Task: estimate the PET-OMAD-S (machine-learned potential) result for the (10-10) surface of MgYAl in P-62m (6.3 Å film).
Answer: surface energy 1.30 J/m²

Q: What does r2SCAN+rVV10 give for AgLaOS(001) covered by ZrN(100)?
A: The shortest distance across is 2.23 Å and the interface dipole is -1.88 eV.

Q: What does r²SCAN give for Ni$_{3}$Pt$_{5}$ in Cmmm?
A: The net moment is 0.58 μB per atom.

Task: estimate the SevenNet-0 (machine-learned potential) result for Li$_{2}$SnTe$_{3}$ in Cm (Imm2 site ordering).
Answer: volume 32.6 Å³ per atom

Q: What does r²SCAN give for γ-TeO$_{2}$ in P2$_{1}$2$_{1}$2$_{1}$?
A: The volume is 15.9 Å³ per atom.
Experimentally, it has a volume of 15.23 Å³/atom (diffraction).

Task: estimate the G0W0 from r2SCAN result for BaSrFe4O8 in P-31m (start: r²SCAN).
Answer: band gap by G0W0 from r2SCAN 4.22 eV, least direct gap within one spin by G0W0 from r2SCAN 4.23 eV, splitting of the conduction edge between the spins by G0W0 from r2SCAN 0.00 eV and splitting of the valence edge between the spins by G0W0 from r2SCAN 0.00 eV

Q: What does r2SCAN+rVV10 give for Rb$_{3}$LaBi$_{2}$Te$_{6}$ in C2/m?
A: The field gradient Vzz (La) is 3.16 ×10²¹ V/m², the field gradient's asymmetry (La) is 0.06, the quadrupole coupling size (La) is 15.7 MHz, the highest NQR line (La) is 3.37 MHz, the field gradient Vzz (Bi) is -3.56 ×10²¹ V/m² and the field gradient's asymmetry (Bi) is 0.01.

Task: estimate the r²SCAN result for Ag$_{4}$V$_{2}$O$_{7}$ in C2.
Answer: calculated least direct gap 1.91 eV

Task: estimate the r2SCAN + SOC result for electron transport in Zr$_{2}$CuGe$_{4}$ in Cmcm (remark: The undoped crystal's own electrons and holes change the coefficient by 10 μV/K or more up to 10²⁰ per cm³ at 300 K, up to 10²¹ at 600 K and up to 10²¹ at 900 K, and the second set's often at heavier doping and lower temperature too. Those values, of which some even have their sign reversed, hang on the overlap, and on giving electrons and holes the same relaxation time).
Answer: Seebeck coefficient at 300 K (doping 1e+18 per cm³) 6 μV/K and Seebeck coefficient at 300 K (doping 1e+19 per cm³) 6 μV/K

Q: What does r2SCAN+U give for IrVO$_{3}$ in P$\bar{3}$1m?
A: The energy of formation is -1.70 eV per atom.

Q: What does r²SCAN give for Ti$_{3}$Cu$_{2}$Zn$_{3}$ in Immm (remark: metallic, and in good metals electrons carry most of the heat)?
A: The bulk over shear modulus is 2.03, the longitudinal sound speed is 5.52 km/s, the transverse sound speed is 3.01 km/s, the mean sound speed is 3.36 km/s, the Debye temperature is 412 K and the minimum lattice thermal conductivity is 1.1 W/(m K).

Q: What does r²SCAN give for KAcHfO$_{4}$ in I4mm?
A: The electron mass (in the ab plane) is 0.43 m_e and the electron mass (along c) is 13 m_e.

Task: estimate the r2SCAN + SOC result for electrons in Sr5(AsO4)3F in P63/m.
Answer: Seebeck coefficient at 300 K (doping 1e+18 per cm³) -395 μV/K, Seebeck coefficient at 300 K (doping 1e+19 per cm³) -205 μV/K and Seebeck coefficient at 300 K (doping 1e+20 per cm³) -63 μV/K

Task: estimate the r2SCAN+rVV10 with HSE06 band edges result for Fm-3m Al(110) on C2/m BiS2(110) (remark: this method failed a lab check: a barrier's change between two metals on one substrate).
Answer: electron barrier 0.303 eV and hole barrier 1.12 eV

Task: estimate the r2SCAN shifted to the HSE06 gap result for ZnSO$_{4}$ in F$\bar{4}$3m.
Answer: refractive index at long wavelengths 1.41, electronic permittivity 2.00, refractive index at 589 nm 1.42, Abbe number 71, onset of direct absorption at 1 per μm 7.17 eV and calculated onset above band gap 0.67 eV
Experiment gives ZnSO4 (zincosite) a refractive index of 1.669 (at 589 nm, single value).

Task: estimate the r²SCAN result for Pd8PtIn2 in C2/m.
Answer: states at the Fermi level 0.61 per eV per atom